Computed values

- Ca2AlTaO6 (R-3): r²SCAN crystallographic density Dx 5.74 g cm⁻³, energy relative to competing phases 10 meV per atom, atomisation energy per atom 6.63 eV atom⁻¹
- palladium hydride (No. 160): r²SCAN electrical resistivity due to phonon scattering at 300 K in the direction of highest conductivity, calculated with r²SCAN 28.88 micro-ohm cm, resistivity anisotropy ρ_max/ρ_min (r2SCAN) 1.03, r2SCAN electron-phonon resistivity at 77 K in the Ziman approximation 2.32 micro-ohm cm, temperature coefficient of resistivity (TCR) due to electron-phonon scattering at 300 K, calculated with r2SCAN 0.444 % per K, Drude mean free time of electrons at 300 K from the r2SCAN functional 3.6 fs, plasma energy ħω_p (r2SCAN) 6.78 eV
- CsBaPtAu (No. 216): r2SCANh cell volume per atom 32 Å^3/atom
- damiaoite (PtIn2): r2SCAN+rVV10 E_form -0.6 eV atom⁻¹
- LiIr2Si (No. 225): r2SCAN with the coupling to phonons electronic specific heat coefficient γ calculated with r2SCAN 2.11 mJ/(mol K²)
- K3AuPo2 (No. 167), start: r²SCAN: GW (G0W0 from r2SCAN) calculated band gap 3.0 eV
- FeTa3S6 (P6322): PBE E_form -1.0 eV atom⁻¹
- Cr3OsO8 (No. 47), transition: Curie: PBE force theorem paramagnetic Curie temperature θp (force theorem) 413 K
- Li6Tc4O17 (No. 1), no spin: r²SCAN E_form -1.8 eV atom⁻¹
- AuCu3-type YSn3 (Pm-3m): PBE mean Fermi velocity ⟨vF⟩ 6.887 10⁵ m/s
- MgZnO2 (P-4m2), +2% biaxial strain in the (100) plane: CHGNet 0.3.0 (machine-learned potential) cell volume per atom 13 Å^3/atom
- vanadium (No. 229), +1% biaxial strain in the (001) plane, other dimensions held: PBEsol DOS within ~0.2 eV of EF 1.746 states/eV per atom, mean Fermi velocity ⟨vF⟩ 4.006 10⁵ m/s, direction-averaged Drude plasma frequency 8.246 eV, unscreened plasma energy in the basal plane 8.220 eV, c-axis Drude plasma frequency 8.297 eV, ρ0λ averaged over transport directions 3.440 10⁻¹⁶ Ω m²; vs measured: unstrained V (Im-3m): plasma energy = 5.2 eV, plasma energy = 4.92 eV (from infrared Drude fit, optical), plasma energy = 5.16 eV (Drude fit by eye to infrared optical constants)